Ca3Pt6Al2 [Im-3m]
functional: r2SCAN meta-GGA
free-carrier plasma frequency: 3.75 eV
RMS Fermi velocity: 5.51 ×10⁵ m/s
ρ·λ: 20.4 ×10⁻¹⁶ Ω m²
transport spin polarization: 7 %

C9H15BN8 [P-1]
functional: r²SCAN+rVV10
shear modulus G: 4.8 GPa
Young modulus: 12.9 GPa
Poisson's ratio (μ): 0.33
mass per unit volume: 1.34 g/cm3
modulus of hydrostatic compression: 12.7 GPa
elastic anisotropy (universal index): 4.3

Zr4In2CP [P-3m1]
functional: r2SCAN meta-GGA
shear modulus G: 70.4 GPa
Young modulus: 175 GPa
Poisson's ratio (μ): 0.24
mass per unit volume: 6.66 g/cm3
modulus of hydrostatic compression: 114 GPa
elastic anisotropy (universal index): 0.07

Ti2PdNi3Al2 [P-4m2]
functional: HSE06 hybrid DFT
theoretical E_gap: 0.00 eV

CsRb2ZrCl8 [P2/m]
functional: HSE06 hybrid DFT
theoretical E_gap: 1.81 eV

NiAgIn2 [Imm2]
functional: r2SCAN meta-GGA
stiffness coefficient c11: 164 GPa
stiffness coefficient c12: 73.8 GPa
stiffness coefficient c13: 72.6 GPa
stiffness coefficient c22: 156 GPa
stiffness coefficient c23: 60.3 GPa
stiffness coefficient c33: 75.0 GPa

CaLaPdAg [F-43m]
functional: r2SCAN meta-GGA
free-carrier plasma energy without interband screening: 4.57 eV
lowest-energy plasmon: 9.79 eV
−ε_1/ε_2 at 633 nm: 0.01
solar absorptance of an opaque sample: 44 %
daylight transmittance of a 10 nm film: 33 %
mean interband ε″ (800–2500 nm): 25

YSc3(BO3)4 [P-1]
functional: r2SCAN meta-GGA
stiffness coefficient c11: 326 GPa
stiffness coefficient c12: 91.6 GPa
stiffness coefficient c13: 151 GPa
stiffness coefficient c22: 237 GPa
stiffness coefficient c23: 127 GPa
stiffness coefficient c33: 260 GPa

Rb2LaBiTe4 [P2/m]
functional: DFT (PBEsol)
mean electronic dielectric constant ε_∞: 8.180
directionally averaged long-wavelength refractive index: 2.860

Ba2PtGa3 [Fmmm]
functional: r2SCAN meta-GGA
enthalpy of formation: -0.67 eV/atom

K2ZrTeS2 [Cmcm]
functional: r²SCAN+rVV10
absolute value of eQV_zz/h at the sulfur nucleus: 1.00 MHz
highest S NQR frequency: 0.505 MHz

Ni2Mo3O8 [P63mc]
functional: HSE06 hybrid DFT
maximum magnitude of the atomic-sphere moment μ(Ni): 1.71 μB
experimental value: ordered moment 1.1 μB (hexagonal, polar honeycomb M2Mo3O8 type, single crystal, for Ni, 2 K, single-crystal neutron diffraction)